Simulation summary

Within DFT-r2SCAN, NiS₂ in R3̄m is found to have a computed VBM–CBM gap of 0.00 eV. As measured, NiS2 (vaesite, Pa-3) has a band gap of 0.3 eV (300 K, approximate value).
βII-VLi₃O₄ was studied in GW (G0W0 from r²SCAN), where its computed VBM–CBM gap equals 7.00 eV. When VLi3O4 (Pmn21) is measured, the optical gap is 3.87 eV (single crystal, UV-visible transmission edge).
Within r²SCAN+rVV10, ReIrAs₂Te₂ in P1̄ is found to have a computed VBM–CBM gap of 0.47 eV.
Within r²SCAN+rVV10, CsRh(SeO4)2 in P-3 is found to have a computed VBM–CBM gap of 2.25 eV.